Simulation summary

Task: estimate the r2SCAN+rVV10 result for Na3NdEr2Se6 (space group C2/m).
Answer: conduction-band effective mass 0.50 mₑ

Task: estimate the r2SCAN + SOC result for p-type conduction in ZnC8O4F4·4H2O (space group P-1) (remark: The holes are so heavy that they may hop rather than move in bands, which the calculation assumes).
Answer: maximum S²σ/τ at 300 K 3.7 ×10¹⁰ W/(m K² s), maximum S²σ/τ at 600 K 3.0 ×10¹⁰ W/(m K² s) and maximum S²σ/τ at 900 K 2.9 ×10¹⁰ W/(m K² s)

Q: What does r2SCAN+rVV10 give for TlIn2GaCl4 (space group P2/m)?
A: The minimum Ga–Cl interatomic distance is 3.05 Å, the minimum In–Cl interatomic distance is 3.12 Å and the minimum Tl–Cl interatomic distance is 3.14 Å.

Task: estimate the r2SCAN result for Hf2V3Ga (space group R-3m).
Answer: interband ε2 at 0.5 eV 66, interband ε2 at 0.75 eV 49, interband ε2 at 1 eV 34, interband ε2 at 1.25 eV 29, interband ε2 at 1.5 eV 28 and interband ε2 at 2 eV 20

Task: estimate the r2SCAN result for PdTi2S4 (space group Fd-3m).
Answer: Re(ε) at 633 nm -2.4 and imaginary dielectric function ε2(633 nm) 19

Q: What does HSE12s give for Ir2Ni (space group P-3m1) (-1.5% (11-20) biaxial strain)?
A: The volume is 12.6 Å³ per atom.

Task: estimate the r2SCAN result for GdRh (space group Pm-3m).
Answer: rigidity modulus 30 GPa and elastic modulus 84 GPa

In experiments on AgGa0.5In0.5Te2 (alloy, I-42d), the band gap is 1.14 eV (film, optical absorption).
Task: estimate the HSE06 result for Ag2InGaTe4 (space group I-42m).
Answer: calculated direct band gap 0.621 eV and hole effective mass (harmonic mean over directions) 0.173 mₑ